Simulation summary

Compound & Symmetry & System & Method & Remark & Result & experiment \\
\hline
AlGa2La4 & R-3m, no. 166 & - & GGA-PBEsol & - & lowest Γ-point phonon frequency excluding acoustic modes (imaginary reported as negative) 51.12 cm-1 & - \\
Zn3BeS4 & I-42m & electrons & HSE06 with spin–orbit coupling & - & Seebeck coefficient at 900 K and a carrier concentration of 1e+18 cm⁻³ -491 μV/K; Seebeck coefficient at 900 K and a carrier concentration of 1e+19 cm⁻³ -301 μV/K; Seebeck coefficient at 900 K and a carrier concentration of 1e+20 cm⁻³ -165 μV/K & - \\
hexagonal NdGa2(10-12)/monoclinic BiSe2(100) interface & - & - & r²SCAN+rVV10 with HSE06 band edges & this method failed a lab check: a barrier's change between two metals on one substrate; 4f levels left out & p-type Schottky barrier height 1.06 eV & - \\
Sb4Se3S3 & P21/m, no. 11 & - & r²SCAN+rVV10 & - & volume 26 Å³/atom & - \\
La3(BO3)S3 & P-1 & holes & HSE06 with spin–orbit coupling & - & Seebeck coefficient at 900 K and a carrier concentration of 1e+18 cm⁻³ 689 μV/K; Seebeck coefficient at 900 K and a carrier concentration of 1e+19 cm⁻³ 491 μV/K; Seebeck coefficient at 900 K and a carrier concentration of 1e+20 cm⁻³ 297 μV/K; Seebeck coefficient at 900 K and a carrier concentration of 1e+21 cm⁻³ 129 μV/K & - \\
InGaAl2P4 & Amm2 & +0.5% biaxial strain in the (001) plane & DFT-LDA & - & calculated band-gap energy 1.2 eV & - \\
cubic SrF2 & Fm-3m & - & HSEsol & - & Debye temp. 383 K & Debye temperature 380 K (from elastic constants, ultrasonic elastic constants at low temperature) \\
Al2Ga3TlN6 & P3m1, no. 156 & - & HISS & - & calculated E_g (direct) 1.845 eV; directionally averaged hole effective mass (harmonic mean) 0.810 m0 & - \\